Computed values

crystal; space group; case; functional; remark; result; experiment
Zr6InBi; Amm2, #38; -; r²SCAN; -; formation energy -0.3 eV/atom; -
AgCu2NbSe4; P-42m, #111; -; r²SCAN + SOC; -; "intrinsic σ/τ along the a axis at 900 K 0.0013 ×10¹⁸ per Ω m s; ratio of c-axis electrical conductivity to relaxation time at 900 K without doping 0.0015 ×10¹⁸ per Ω m s"; -
KFe3Cl8; C2/m, #12; -; r²SCAN+U+rVV10; -; "Fe 3d contribution to N(EF) in states per eV per Fe atom 2.13; Cl 3p contribution to N(EF) in states per eV per Cl atom 0.18"; -
YZrTaO6; P4_2nm, #102; -; r²SCAN+rVV10; -; atomic volume 13 A^3/atom; -
NaAgGa2O4; I-4, #82; -; strained cells' stresses (r²SCAN); -; longitudinal elastic stiffness given to AMSET 136 GPa; -
YScCF2; P3m1, #156; -; r²SCAN; -; "ordinary index of refraction no (E ⊥ c) 2.756; refractive index for light polarized along the c axis 2.021"; -
RhRuO4; I4_1md, #109; -; r²SCAN; The state that began with all its spins parallel has lost its moments, and lies 21 meV per spin above this order in r2SCAN, which is far less than parallel spins do in the model. So its spins don't follow the model, and none of these values can be relied on; "Néel temperature TN 220 K; mean-field critical temperature 309 K"; -
LaTaN3; Cm, #8; -; r²SCAN; signs depend on the cell's orientation; "piezoelectric coefficient d31 -14.4 pC/N; piezoelectric coefficient d32 8.0 pC/N; piezoelectric coefficient d33 0.7 pC/N; piezoelectric coefficient d35 40.5 pC/N"; -
Na3PdO4; P2/c; -; HSE; -; calculated minimum direct band gap 0.66 eV; -
Nb6RhSn; Pm-3, #200; -; r²SCAN; -; "Bader partial charge averaged over Nb sites 0.45 e; Bader partial charge averaged over Rh sites -1.65 e; Bader partial charge averaged over Sn sites -1.04 e"; -
Cu5Au; P4/mmm, #123; -; r²SCAN; -; D(EF) 0.28 per eV per atom; -
I4/mmm In(001) on I4/mmm Ca2ZnN2(001); -; -; r²SCAN+rVV10 with HSE06 band edges; this method failed a lab check: a barrier's change between two metals on one substrate; "electron injection barrier 0.525 eV; hole injection barrier 1.07 eV"; -
MgCd2HgTe4; I-42m, #121; -; GGA-PBEsol; -; CBM effective mass 0.07 m₀; -
Mo2CuIn8; P4/mmm; spin-orbit: if heavy; r²SCAN with the coupling to phonons; -; Sommerfeld constant from r2SCAN with any spin-orbit coupling correction included 7.44 mJ/(mol K²); -
C26H26O8; P-1, #2; -; r²SCAN+rVV10 shifted to the HSE06 gap; -; "principal refractive index at 589 nm (axis inclined 39° to c) 1.64; principal refractive index at 589 nm (axis inclined 54° to c) 1.82; index of refraction at 589 nm along a principal axis tilted 28° from b 1.92"; -
CaAuSn; Imm2; -; r²SCAN; -; atomic volume 24 A^3/atom; CaAuSn (Pnma): volume 23.54 Å³/atom (diffraction)
In(NH3)(NH2)F2; P2_1/c, #14; positive charge carriers (holes); r²SCAN + SOC; -; "300 K Seebeck coefficient when doped to 1e+18 carriers per cubic centimeter 667 uV/K; 300 K Seebeck coefficient when doped to 1e+19 carriers per cubic centimeter 469 uV/K; 300 K Seebeck coefficient when doped to 1e+20 carriers per cubic centimeter 273 uV/K; 300 K Seebeck coefficient when doped to 1e+21 carriers per cubic centimeter 90 uV/K"; -
CsTlFe2I8; P-3, #147; -; r²SCAN+U+rVV10; -; "mean Bader basin volume V_Bader of Cs 44.3 Å³; mean Bader basin volume V_Bader of Tl 32.6 Å³; mean Bader basin volume V_Bader of Fe 14.2 Å³; mean Bader basin volume V_Bader of I 51.6 Å³"; -
La2RhCu3Sb4; P-4m2, #115; -; r²SCAN; -; maximum ρλ over the transport axes 33.6 ×10⁻¹⁶ Ω m²; -
hcp samarium; P6_3/mmc, #194; -; r²SCAN; -; atomic volume 35 A^3/atom; volume 33.79 Å³/atom (diffraction)
tin sesquisulfide; P-3m1, #164; at the lattice parameters of Sn2Se3; optB88-vdW; -; mean density of states in a window of roughly ±0.2 eV centred on EF 0.352 states/eV per atom; -
Pb4GaNbO8; Cmmm, #65; at a pressure of 2 GPa; GGA-PBEsol; -; atomic volume 14 A^3/atom; -
YRh2Sn; I4/mmm, #139; -; PET-OMAD-S (machine-learned potential); -; lowest zone-center optical phonon frequency (negative if imaginary) 120.3 1/cm; -
FeB-type HfSi; Pnma; -; optB88-vdW; -; formation energy -0.7 eV/atom; formation enthalpy -34 kcal/mol (298 K, listed as formation energy)